First-principles data

When ordered LiMg0.8Hg0.2 (C2/m) is calculated with r2SCAN meta-GGA, the volume is 19.7 Å³/atom.
When 1T-platinum(IV) selenide is calculated with DFT (PBEsol), the formation energy is -0.41 eV/atom.
When PtIn6Ga2O8 (Fm-3m) is calculated with HSE06 hybrid DFT, the calculated least direct gap is 1.66 eV.
Experimentally, CuS2 (P21) has a volume of 15.50 Å³/atom (293 K, diffraction). We ran r2SCAN meta-GGA on copper disulphide (CuS2) (Pnnm) and found that its volume is 16.4 Å³/atom.
We ran phonons at Γ and the response to a field (r2SCAN+rVV10) on Li2HgSnTe4 (I-42m) and found that its static permittivity, as AMSET was given it is 12.7 and its polar phonon's effective energy is 11 meV.
When RbGa3 (I-4m2) is calculated with DFT (PBE), the formation energy is -0.16 eV/atom.
We ran PBE+D3(BJ) on 2H-tin(IV) sulfide (under uniaxial strain of -2.25% in the [1-100] direction, other dimensions fixed) and found that its energy relative to the unstrained cell is 5.071 meV/atom and its uniaxial stress, positive in tension is -3.080 GPa.
When B1 tantalum monocarbide (+0.8% (001) biaxial strain) is calculated with r2SCAN meta-GGA, the lowest optical phonon at the zone centre (negative if imaginary) is 512.9 cm⁻¹.
We ran r2SCAN+rVV10 on K2TiOF4 (P4mm) and found that its formation energy is -3.39 eV/atom.
When SrZrTiO5 (Pmn21) is calculated with r2SCAN meta-GGA, the net magnetic moment is 0.00 μB/atom.
When NaNCO (R3m) is calculated with DFT (PBEsol), the hole mass (harmonic mean over directions) is 2.434 m_e.
When niobium monoselenide (NbSe) (Pm-3m) is calculated with DFT (PBEsol), the bulk modulus is 135 GPa.
We ran PBE+D3(BJ) on a freestanding sheet of PtSeTe (parallel bilayer, Te-on-Se stacking) and found that its binding energy of the two layers is 0.308 J/m².
We ran DFT-LDA on scheelite strontium tungsten oxide and found that its calculated smallest direct gap is 4.352 eV.
We ran HSE06@PBE on wurtzite tin monocarbide and found that its calculated smallest direct gap is 1.732 eV.
In experiments on TlCl (CsCl structure, Pm-3m), the hole mass is 0.58 m_e (along parallel, polaron mass, X point). We ran PBE+SOC on TlCl (Fm-3m) and found that its hole mass (harmonic mean over directions) is 0.467 m_e.